Within r²SCAN+U+rVV10, MnI2 (space group Pnnm) is found to have a site magnetic moment (max.) of 4.60 μ_B, a magnetization of 0.00 T and an E(lowest non-FM order) − E(FM) of -24.2 meV per magnetic atom. In the lab, MnI2 (trigonal, P-3m1) shows an ordered moment of 4.6 μB (for Mn, 1.3 K).

MgZnO2 (space group Pmc21) was studied in hybrid DFT (HSE06), where its magnetization M equals 0.00 μB per atom.

Within DFT (r2SCAN), CePt2Sn2 (space group No. 129) is found to have an atomic volume of 22.5 Å³/atom. As measured, it has a volume of 21.79 Å³/atom (diffraction).

Within DFT (r2SCAN), Na2WS4 (space group I-42m) is found to have a theoretical density of 3.14 g/cm^3, an energy above the convex hull of competing phases of 25 meV atom⁻¹ and a cohesive energy per atom of 4.10 eV atom⁻¹.

HfTaC (space group No. 156) was studied in DFT (LDA), where its atomic volume equals 14.3 Å³/atom.

Within DFT (r2SCAN), PaRu2Ga (space group Fm-3m) is found to have a root-mean-square band velocity at EF of 2.76 10⁵ m/s.

Ca2NiGe2 (space group No. 15) (no spin) was studied in DFT (r2SCAN), where its formation energy from the elements equals -0.55 eV atom⁻¹.

Within PBE+D3(BJ), WS2 (space group P63/mmc) is found to have a formation energy from the elements of -0.96 eV atom⁻¹. Experiment gives it a formation enthalpy of -259.4 kJ/mol (hexagonal, 298 K).

Within r²SCAN+U, MnVO3(PO4) (space group No. 1) is found to have a theoretical Eg^dir of 1.91 eV.

A sheet of Hf3S5Se (space group R3) (2 layers) was studied in PET-OMat-S+D3(BJ) (machine-learned potential), where its cleavage energy equals 0.42 J m⁻².

Ra2ZnF6 (space group No. 225) was studied in DFT (r2SCAN), where its atomic volume equals 16.0 Å³/atom.

B1 zinc oxide was studied in revTPSS, where its atomic volume equals 9.8 Å³/atom. Measurements on ZnO (P63mc) find a volume of 11.90 Å³/atom (293 K, diffraction).

Within r²SCAN with independent particles and G0W0's gap, tetragonal lithium metaborate (gap: G0W0, wavelength: 589, thickness: 500) is found to have an ε∞ (IPA) of 2.57.

Within r²SCAN+U, MnNbSbO6 (space group No. 65) is found to have a donor d-state share of the VB top or acceptor d-state share of the CB bottom (whichever is smaller) of 54 %.

Within DFT (r2SCAN), MgHf2S4 (space group No. 12) is found to have a formation energy from the elements of -1.68 eV atom⁻¹.

Within DFT (r2SCAN), AlBO3 (space group C2/c) is found to have a bulk modulus of 265 GPa. In the lab, AlBO3 (R-3c) shows a bulk modulus of 207.2 GPa (synchrotron powder XRD in a diamond anvil cell at room temperature).

CaThF5 (space group No. 19) was studied in DFT (r2SCAN), where its atomic volume equals 15.2 Å³/atom.

Within DFT (PBEsol), ScGaN2 (space group R-3m) is found to have a lowest ω_opt(Γ) (< 0 if imaginary) of 136.9 cm⁻¹.

Within r²SCAN+D4, ordered CdSe0.25S0.75 (space group No. 215) is found to have an εs of 9.2.

KFe2F7 (space group No. 139) was studied in r²SCAN+U fit to orders, Monte Carlo, where its T_N from exchange constants fitted to spin-configuration energies equals 176 K.

PtBiSe (space group No. 198) was studied in DFT (LDA), where its atomic volume equals 21.8 Å³/atom.

K2Th5Si12 (space group No. 71) was studied in DFT (PBE), where its formation energy from the elements equals -0.47 eV atom⁻¹.

zinc-blende ZnTe (+3% uniaxial strain along [111]) was studied in DFT (PBEsol), where its bulk modulus equals 47 GPa. Measurements on unstrained ZnTe (F-43m) find a bulk modulus of 51 GPa.

Within DFT (PBEsol), Cu3Pt (space group Pm-3m) is found to have a theoretical density of 12.97 g/cm^3, a mean nearest-neighbour distance of 2.594 Å, a unit-cell parameter a of 3.669 Å, a mean bond length at the Pt site for 12-fold coordination of 2.594 Å and a mean bond length at the Cu site for 12-fold coordination of 2.594 Å. Experimentally, it has a = 3.682 Å (ordered Cu3Au type).